Calculated properties

compound & symmetry & case & method & remark & result & experimental value \\
\hline
rubidium hexafluorobismuthate & R$\bar{3}$ & - & PBE & - & density 4.40 g/cc; formation energy with respect to competing phases -203 meV atom⁻¹; cohesive energy of the solid 3.50 eV atom⁻¹ & - \\
Al$_2$SeS & P$\bar{3}$m1 & 2D sheet, layer number N = 1 & PBEsol+D3 & - & cleaving energy 0.28 J/m² & - \\
rocksalt scandium monosulfide & - & +3% (111) biaxial strain, out-of-plane dimension fixed & RPBE & - & calculated VBM–CBM gap 0.00 eV & unstrained ScS (Fm-3m): band gap 0 eV (metallic, no gap) \\
SnSi5 & I-4m2 & +3% biaxial strain in the (001) plane & LAK & - & atomic volume 23.7 Å^3/atom & - \\
Hf$_2$CB & R$\bar{3}$m & lattice fixed to that of Hf$_2$CN & PBEsol & - & average DOS within approximately ±0.2 eV of the Fermi level 0.376 states/eV per atom; Fermi velocity averaged over the Fermi surface 6.308 10⁵ m/s; ħω_p (directional average) 6.271 eV; ħω_p,ab 6.589 eV; intraband plasma frequency ω$_p$ (E ∥ c) 5.582 eV; ρ × λ (directional average) 8.780 10⁻¹⁶ Ω m² & - \\
hafnium zirconium niobium nitride HfZr$_2$NbN$_4$ & I$\bar{4}$m2 & - & PBEsol & - & average DOS within approximately ±0.2 eV of the Fermi level 0.382 states/eV per atom; polycrystalline shear modulus in the Voigt-Reuss-Hill approximation 162.2 GPa; VRH Young's modulus 409.7 GPa; stiffness matrix element C11 635.9 GPa; stiffness matrix element C12 115.1 GPa; stiffness matrix element C13 113.1 GPa & - \\
calcium antimonide Ca$_4$Sb$_3$ & I$\bar{4}$3d & treated as non-magnetic & r2SCAN+rVV10 & - & heat of formation -1.18 eV atom⁻¹ & - \\
sodium thallium selenide NaTlSe$_3$ & Cmc2$_1$ & - & HSE06 & - & calculated VBM–CBM gap 0.75 eV & - \\
Li$_6$O$_2$(O$_2$) & C2/m & - & r2SCAN & - & density 2.11 g/cc; formation energy with respect to competing phases 29 meV atom⁻¹; cohesive energy of the solid 3.85 eV atom⁻¹ & - \\
HoCuPF & P4/nmm & - & r2SCAN & - & density 8.07 g/cc; formation energy with respect to competing phases 11 meV atom⁻¹; DOS(E$_F$) 0.01 per eV per atom & - \\
PdPb2 & I4/mcm & - & r2SCAN & - & solar absorptivity of a planar surface 29 %; −ε$_1$/ε$_2$ at 633 nm 0.65; reflectance at 633 nm 69 %; visible light transmittance of a film 10 nm thick 20 % & - \\
lithium silver antimonide Li$_2$AgSb & F$\bar{4}$3m & - & HSE06 & - & calculated E$_g$ (direct) 0.84 eV & - \\
GaP doped to 10^17.7 cm⁻³ with carbon and heat-treated at 500 °C following growth at 700 °C in 10^−2 bar of hydrogen with the anion chemical potential a fraction 0.2 of the way from the anion-poor to the anion-rich limit & - & - & VASP (PBEsol with hybrid band edges) & - & log10 hole carrier concentration (cm-3) 17.49; acceptor ionisation energy 0.0392 eV; solute supersaturation Δμ 1.17 eV & - \\
rhombohedral nickel subsulfide & - & - & PBE & - & heat of formation -0.38 eV atom⁻¹ & formation enthalpy -216.3 kJ/mol (hexagonal, 298 K) \\
barium copper telluride BaCu$_3$Te$_3$ & P6$_3$/m & - & r2SCAN & - & calculated VBM–CBM gap 0.00 eV & - \\
molybdenum titanium nitride MoTiN$_2$ & P$\bar{6}$m2 & lattice fixed to that of HfTiN$_2$ & PBEsol & doubtful & phonon-limited basal-plane resistivity at 300 K 70.77 μΩ-cm; c-axis electron-phonon resistivity at 300 K 82.60 μΩ-cm; electron-phonon coupling strength λ 1.371; 300 K electron mean free path 1.276 nm & - \\
wurtzite GeC & P63mc & -1% biaxial strain in the (0001) plane & PBEsol & - & minimum optical phonon frequency ω$_{min}$ at the Γ point (imaginary modes negative) 149.8 cm⁻¹; average κ$_L$ at 300 K 273.1 W/mK; κ$_L$ (⊥ c, 300 K) 281.2 W/mK; phonon thermal conductivity along the c-axis at 300 K 257.1 W/mK; Tr(κ$_L$)/3 at 300 K with zero isotopic mass variance 892.6 W/mK & - \\
calcium bromide chloride & P2$_1$/c & - & PBE & - & atomic volume 29.6 Å^3/atom & - \\
barium trisulfide & P$\bar{4}$2$_1$m & - & PBEsol & - & atomic volume 23.6 Å^3/atom & BaS3 (P21212): volume 24.16 Å³/atom (diffraction) \\
Bi$_3$SbTe$_6$ & Pm & 2D sheet, layer number N = 1 & PBE+D3(BJ) & - & cleaving energy 0.45 J/m² & - \\
Mg-Au compound Mg$_3$Au & Pnma & - & r2SCAN & - & density 5.42 g/cc; formation energy with respect to competing phases 25 meV atom⁻¹; cohesive energy of the solid 2.55 eV atom⁻¹; DOS(E$_F$) 0.35 per eV per atom & - \\
Pd$_3$Sn-covered Ir(111) subjected to +1.2% strain at T = 150 °C & - & - & VASP (RPBE) & - & minimum site-exchange energy with the second layer 0.90 eV; energy of adsorption of CO on the surface -0.861 eV; metal–adsorbate stretching frequency of CO adsorbed atop 407 cm⁻¹; stretching frequency ν(C–O) for top-site CO 2059 cm⁻¹ & - \\
iron tetrafluoride & P$\bar{4}$2$_1$m & - & r2SCAN+U & - & magnetization 0.00 T; energy gain of the FM state over the most stable alternative spin configuration -3 meV per magnetic atom & - \\
titanium niobium germanide TiNbGe & P3m1 & - & PET-MAD-S 1.6 (machine-learned potential) & doubtful: it relaxed to a cell whose proportions differ from the given one's by over 8% & atomic volume 17.5 Å^3/atom & - \\